Computed values

1. rock-salt AgBr (space group Fm-3m): WC calculated E_g 0.5 eV [expt.: band gap 2.5 eV (powder, UV-vis diffuse reflectance)]
2. rhombohedral Sr2VB2O6 (space group R-3m, rhombohedral): r2SCAN+U shifted to the HSE06 gap ordinary refractive index at 589 nm 1.85, real part of the refractive index for E ∥ c at 589 nm 1.76
3. tetragonal HgAg2GeTe4 (space group I-42m, tetragonal), +1.5% biaxial strain in the (100) plane: DFT (PBEsol) strain energy 1.829 meV/atom, ⟨σ_∥⟩ (tension positive) 0.619 GPa
4. monoclinic RbLaW2O8 (rubidium lanthanum tungsten oxide) (space group C2/m, monoclinic), V(La) center, in the growth that favours it most: r2SCAN with HSE06 band edges (remark: further charges may be stable) E_form at the VBM (q = +3) 2.56 eV, E_form at the VBM (q = +2) 3.42 eV, E_form at the VBM (q = +1) 3.91 eV, E_form at the VBM (q = 0) 6.12 eV, E_form at the VBM (q = -1) 7.59 eV, E_form at the VBM (q = -2) 8.97 eV